Computed values

orthorhombic Hg5Se3Te2 in Imm2, No. 44 (under 2 GPa) was studied in Stillinger-Weber (force field), where its volume equals 29.1 Å³/atom.

Within r²SCAN, Mn2Si in I4/mmm is found to have a volume of 12.0 Å³/atom.

Within HSE, monoclinic RuCu4Al5 in C2/m, No. 12 is found to have a volume of 14.2 Å³/atom.

Within r²SCAN+U+rVV10, monoclinic TiV2Cl6 in C2/m, No. 12 is found to have a volume of 22.0 Å³/atom.

monoclinic YSc3Al4Si4 in Cm, No. 8 was studied in SevenNet-0 (machine-learned potential), where its volume equals 18.1 Å³/atom.

Within GGA-PBEsol, monoclinic sodium carbodiimide (Na2CN2) in C2/m, No. 12 ((001) biaxial strain, ε = +1%) is found to have a volume of 13.0 Å³/atom.

C40 titanium disilicide was studied in PET-OMat-S (machine-learned potential), where its volume equals 14.2 Å³/atom. Experimentally, TiSi2 (Fddd) has a volume of 14.14 Å³/atom (diffraction).

monoclinic Zn3NCl2I in Pm, No. 6 was studied in r²SCAN, where its volume equals 22.2 Å³/atom.

hexagonal TiCoB in P-62m, No. 189 was studied in r²SCAN, where its volume equals 10.1 Å³/atom.

Within SevenNet-0 (machine-learned potential), monoclinic HfTa4Fe in C2/m, No. 12 (remark: doubtful: it relaxed to a cell whose proportions differ from the given one's by over 8%) is found to have a volume of 17.8 Å³/atom.

Ba2IrCuZn4 in Amm2 was studied in GGA-PBEsol, where its volume equals 22.1 Å³/atom.

Within GGA-PBEsol, MnNi2 in C2/m is found to have a volume of 10.8 Å³/atom.

tetragonal Pt4Cu3 in I4/mmm, No. 139 was studied in r²SCAN, where its volume equals 13.7 Å³/atom.

Within r²SCAN+D4, rhombohedral Li4AgCl5 in R3m, No. 160 is found to have a volume of 21.3 Å³/atom.

trigonal Sn2Sb2STe4 in P-3m1, No. 164 was studied in LDA, where its volume equals 29.2 Å³/atom.

Within MEAM (force field), orthorhombic NiCu5 in Cmmm, No. 65 (under 5 GPa) is found to have a volume of 11.3 Å³/atom.

Within PET-OMat-S (machine-learned potential), CuPbF6 in R-3 is found to have a volume of 15.2 Å³/atom.

Sn3Ge2S10 in P-3m1 (-0.8% biaxial strain in the (0001) plane) was studied in rev-vdW-DF2, where its volume equals 21.7 Å³/atom.

Within r²SCAN, cubic Ca2Au6Si in Fm-3m, No. 225 is found to have a volume of 20.4 Å³/atom.

monoclinic Ag4Al3 in Cm, No. 8 was studied in r²SCAN, where its volume equals 16.4 Å³/atom.

monoclinic Mg2CdC3N6 in C2/m, No. 12 was studied in r²SCAN, where its volume equals 11.6 Å³/atom.

monoclinic diniobium pentoxide (Nb2O5) in P21/c, No. 14 was studied in r²SCAN, where its volume equals 12.5 Å³/atom. Measurements on Nb2O5 (C2/c) find a volume of 11.91 Å³/atom (diffraction).

monoclinic Rb3NaPa2Te6 in C2/m, No. 12 was studied in r²SCAN+rVV10, where its volume equals 38.5 Å³/atom.

orthorhombic Bi4O5S in Pca21, No. 29 was studied in r²SCAN+rVV10, where its volume equals 17.2 Å³/atom.